K4TlCl5 (potassium thallium chloride) (Immm, #71) was studied in r²SCAN+rVV10, where its E above hull equals 8 meV per atom, its cohesive energy (E_coh) equals 3.33 eV atom⁻¹, its D_calc equals 2.91 g/cm³ and its DFT+SOC formation energy equals -2.048 eV atom⁻¹.
Within PET-OMAD, harmonic, on a structure that the potential relaxed and DFT didn't, NaCl-type InTe is found to have a TO(Γ) frequency of 88.4 cm^-1.
tetragonal TiSrO3 was studied in GGA-PBEsol, where its volume equals 11.8 A^3/atom. In experiments on TiSrO3 (I4/mcm), the volume is 11.84 Å³/atom (diffraction).
Within r²SCAN shifted to the HSE06 gap, PtGeO4 (P2/m, #10) is found to have a static index of refraction (electronic only) of 2.50, an electronic dielectric constant of 6.27, a 589 nm refractive index of 2.41, a zero-frequency electronic birefringence Δn(0) of 0.177, a birefringence at 589 nm of 0.205 and an E_onset (direct absorption, α = 1/μm) of 1.41 eV.
SnSiC (P-3m1, #164) (-1.5% uniaxial strain parallel to [1-100]) was studied in r²SCAN, where its lowest optical phonon frequency at Γ (imaginary shown as negative) equals 76.86 cm^-1.
intermetallic RuCo6 (R-3m, #166) was studied in r²SCAN (remark: doubtful), where its C44 equals 94.21 GPa and its Poisson's ratio νH in the Hill approximation equals 0.284.
The point defect S_O in rutile GeO2 was studied in HSE, where its emission linewidth at 300 K for electron capture by the +1 charge state equals 0.65 eV.
Within PET-OMAD-S (machine-learned potential), TaSrNO2 (Ima2, #46) is found to have a lowest optical phonon frequency at Γ (imaginary shown as negative) of -62.10 cm^-1.